Q: What does r2SCAN's bands fitted to HSE06's (with spin-orbit coupling) give for Mg3Bi2 (space group I-42d) (temperature: 900, bands: hse06, carriers: holes, doping: 19)?
A: The band gap used in the calculation (HSE06 with spin-orbit coupling) is 0.36 eV.

Q: What does r2SCAN meta-GGA give for KO₂Sc (space group P6₃/mmc)?
A: The static dielectric constant ε0 is 15.1.

Q: What does r2SCAN meta-GGA give for NbPSc (space group Pnma)?
A: The CIE 1976 lightness is 76, the CIE a* is 1, the CIE 1976 b* coordinate is 5 and the C* is 5.

Q: What does r2SCAN+rVV10 give for Tl3CeSm2S6 (space group C2/m)?
A: The μ_Ce (excl. Sm 4f moments) is 0.99 μ_B.

Task: estimate the r2SCAN meta-GGA result for AsCu₂O₅ (space group Pnnm) (remark: has imaginary modes).
Answer: lowest phonon frequency ω_min (imaginary shown as negative) -157 cm^-1

Q: What does SevenNet-0 (machine-learned potential) give for RuSi2 (space group Fm-3m)?
A: The elastic modulus C11 is 113.0 GPa, the elastic modulus C12 is 158.7 GPa and the elastic modulus C44 is -28.74 GPa.

Task: estimate the r2SCAN meta-GGA result for In5Ga4 (space group C2/m).
Answer: rigidity modulus 7.6 GPa, modulus of elasticity in tension 21.7 GPa, Poisson's coefficient ν 0.42, crystal density 6.76 g/cm3, B 44.9 GPa and A^U 4.0

Q: What does r2SCAN + spin-orbit coupling give for p-type carriers in In₅Sr₃ (space group Cmcm) (remark: The undoped crystal's own electrons and holes change the coefficient by 10 μV/K or more up to 10²¹ per cm³ at 300 K, up to 10²¹ at 600 K and up to 10²¹ at 900 K, and the second set's often at heavier doping and lower temperature too. Those values hang on the overlap, and on giving electrons and holes the same relaxation time. r2SCAN can close a real gap. HSE06 gives these bands no gap)?
A: The Seebeck coefficient at 900 K and a carrier concentration of 1e+18 cm⁻³ is 21 μV K⁻¹, the Seebeck coefficient at 900 K and a carrier concentration of 1e+19 cm⁻³ is 20 μV K⁻¹, the Seebeck coefficient at 900 K and a carrier concentration of 1e+20 cm⁻³ is 20 μV K⁻¹ and the Seebeck coefficient at 900 K and a carrier concentration of 1e+21 cm⁻³ is 16 μV K⁻¹.

Q: What does r2SCAN+rVV10 give for Cs₄O₅Pu (space group I4)?
A: The formation energy relative to the convex hull is 15 meV per atom, the cohesive energy (E_coh) is 4.29 eV/atom, the crystal density is 6.08 g/cm3 and the formation energy per atom including spin-orbit coupling is -2.231 eV/atom.

Q: What does r2SCAN+rVV10 give for F₂OTi (space group C222₁) (T/K = 600)?
A: The lattice thermal conductivity κL is 2.9 W m-1 K-1, the isotopically pure κph is 2.9 W m-1 K-1, the phonon thermal conductivity κph in grains of size 100 nm is 2.6 W m-1 K-1, the phonon thermal diffusivity is 0.90 mm²/s, the heat capacity at constant volume (Cv) is 3.18 MJ/(m³ K) and the heat-capacity-weighted anharmonic linewidth (% of frequency) is 6.7.

Q: What does r2SCAN+rVV10 give for Ag₂IF·H₂O (space group P2₁)?
A: The formation energy relative to the convex hull is 0.0 meV per atom, the cohesive energy (E_coh) is 3.21 eV/atom, the crystal density is 5.76 g/cm3 and the formation energy per atom including spin-orbit coupling is -0.891 eV/atom.

Task: estimate the HSE06 + spin-orbit coupling result for electrons in the conduction band of CaO₄Rh₂ (space group Pnma).
Answer: highest power factor normalised by the relaxation time at 300 K 7.7 ×10¹⁰ W/(m K² s), highest power factor normalised by the relaxation time at 600 K 19 ×10¹⁰ W/(m K² s) and highest power factor normalised by the relaxation time at 900 K 28 ×10¹⁰ W/(m K² s)

Q: What does PET-MAD-S 1.6 (machine-learned potential) give for delta-AuSn (space group P6₃/mmc) (remark: without LO-TO splitting)?
A: The highest Γ-point phonon frequency is 160 cm^-1.

Q: What does r2SCAN meta-GGA give for GaPt₄Si₃Sr₂ (space group P-4m2)?
A: The absolute value of the nuclear quadrupole coupling constant of gallium is 8.92 MHz and the highest Ga NQR frequency is 4.46 MHz.

Q: What does DFT (PBEsol) give for Al₄CoIrNi₂ (space group I4mm)?
A: The calculated band gap is 0.00 eV.

Q: What does r2SCAN+rVV10 with HSE06 band edges give for a GeAsSe(001)/Ca₃BiN(100) stack?
A: The valence band offset (GeAsSe relative to Ca₃BiN) is -1.65 eV.

Q: What does r2SCAN+rVV10 with HSE06 band edges give for Zn on Te's site in Zn3BeTe4 (space group I-42m) (in the growth that favours it most)?
A: The defect formation energy at mid-gap is 3.03 eV.

Task: estimate the r2SCAN+U result for CrInO₃ (space group R-3).
Answer: principal component of the electric field gradient at the indium site 5.37 ×10²¹ V/m², EFG asymmetry (In) 0.00, absolute value of the nuclear quadrupole coupling constant of indium 100 MHz, highest In NQR frequency 16.7 MHz, principal component of the electric field gradient at the chromium site 0.76 ×10²¹ V/m² and EFG asymmetry (Cr) 0.00

Task: estimate the r2SCAN meta-GGA result for InPd₅Sc₂ (space group Pbam).
Answer: bare plasma frequency ωpl 2.56 eV, root mean square (RMS) electron velocity on the Fermi surface 2.48 ×10⁵ m/s, bulk resistivity × electron mean free path 21.2 ×10⁻¹⁶ Ω m², minimum plasma energy ħω_p 2.24 eV, ħω_p (max) 2.71 eV and product of resistivity and electron mean free path along the most favourable axis 18.1 ×10⁻¹⁶ Ω m²

In the lab, AsNaS2 (P21/c) shows a band gap of 2.23 eV.
Task: estimate the PBE0 result for AsNaS₂ (space group P2₁/c) (at the r2SCAN geometry).
Answer: calculated direct gap Eg^dir 2.70 eV

Task: estimate the r2SCAN meta-GGA result for CeRhSn2 (space group Cmcm).
Answer: maximum spin moment within an atomic sphere 1.06 μ_B and stabilization energy of the best altermagnetic state over the best competing magnetic state -7.1 meV per magnetic atom

Task: estimate the r2SCAN+U+rVV10 result for Ag₂BaBr₈Mn (space group P-1).
Answer: net spin moment 0.00 μB per atom

Q: What does HSE06 + spin-orbit coupling give for Ba₂S₆TiZr (space group R-3m)?
A: The undoped conductivity σ divided by scattering time τ at 600 K is 0.0061 ×10¹⁸ per Ω m s and the undoped conductivity σ divided by scattering time τ at 900 K is 0.097 ×10¹⁸ per Ω m s.

Q: What does r2SCAN meta-GGA give for BaFe₂Si₂ (space group I4/mmm)?
A: The resistivity–mean free path product along the worst axis is 200 ×10⁻¹⁶ Ω m².